DFT results

According to GGA-PBEsol, HfNbCN (P3m1) has an orientation-averaged ρλ product of 25.25 10⁻¹⁶ Ω m², a basal-plane ρλ of 36.14 10⁻¹⁶ Ω m², a ρ0 × λ (∥ c) of 15.75 10⁻¹⁶ Ω m², a Poisson's ratio (Voigt–Reuss–Hill average) of 0.261, an isotropic aggregate VP of 6.813 km s⁻¹ and a shear sound speed (polycrystalline) of 3.873 km s⁻¹.
At the r2SCAN+rVV10 level, CsHf3Te2 (P4/mmm) shows a mass density of 9.50 g/cc, a cohesion energy of 5.05 eV atom⁻¹ and a density of states at the Fermi level of 0.40 per eV per atom.
According to PET-MAD-S 1.6 (machine-learned potential), NbRuPtCu (P4mm) (remark: without LO-TO splitting) has a highest optical phonon frequency at Γ of 230 cm⁻¹.
At the r²SCAN level, Na₃NbO₄ (sodium orthoniobate) (I4̄3m, #217) shows an E_form of -2.27 eV atom⁻¹.
According to r2SCAN+U+rVV10, the cesium lithium chromium chloride Cs₂LiCrCl₆ (P3̄m1, #164) has a calculated smallest valence-to-conduction band separation at the same k-point of 3.10 eV.
According to DD-r2SCANH with spin-orbit coupling, PbBeF₄ (lead fluoroberyllate) (I4₁/a, #88) has a calculated band gap Eg of 8.28 eV.
At the MS2 level, GaBP₂ (P3m1, #156) (+3% biaxial strain in the (0001) plane, other dimensions held) shows a calculated band gap Eg of 0.99 eV.
At the GGA-PBE level, the (110) surface of MoGeSi (I4mm) (11.5 Å film) (remark: doubtful: it includes the strain energy of another functional's geometry) shows an E_surf of 1.90 J m-2.
At the r²SCAN level, Ba₃CdTa₂O₉ (barium cadmium tantalate) (P3̄m1, #164) shows a shear modulus of 74 GPa and an E of 190 GPa.
At the r²SCAN level, the rubidium copper selenide RbCu₄Se₃ (P4/mmm, #123) shows a resistivity ρ at 300 K of 96.4 μΩ cm.
According to GGA-PBEsol, LiBSnO₄ (I4̄, #82) has an average electron effective mass of 0.54 mₑ.
In the lab, BaMg2Pb2 (CaBe2Ge2 type, P4/nmm) shows a density of 6.5 g/cm³ (measured density). At the r²SCAN level, the Ba-Mg-Pb compound BaMg₂Pb₂ (I4/mmm, #139) shows a mass density of 6.40 g/cc, a decomposition energy ΔEd (compound minus competing phases) of 10 meV per atom, a cohesion energy of 2.72 eV atom⁻¹ and a density of states at the Fermi level of 0.37 per eV per atom.
When LiYF4 (I41/a) is measured, the volume is 11.93 Å³/atom (diffraction). At the PBE0 level, LiYF4 (I41/a) shows a mean atomic volume of 12.0 Å3/atom.
At the HSE level, TlIO₄ (thallium periodate) (I4₁/a, #88) shows a calculated band gap Eg of 2.89 eV.
At the r²SCAN level, the titanium molybdenum boride Ti₃MoB₂ (Amm2, #38) shows a maximum magnetic moment on an individual atom of 0.20 μ_B, a saturation magnetisation μ_0M_s of 0.10 T, an abs(P(EF)) of 0.0 % and an energy gain of the FM state over the most stable alternative spin configuration of 0.0 meV per magnetic atom.
Experimentally, KCuO2 (Cmcm) has a volume of 17.33 Å³/atom (diffraction). According to r²SCAN, KCuO2 (Cmcm) has a mean atomic volume of 19.7 Å3/atom.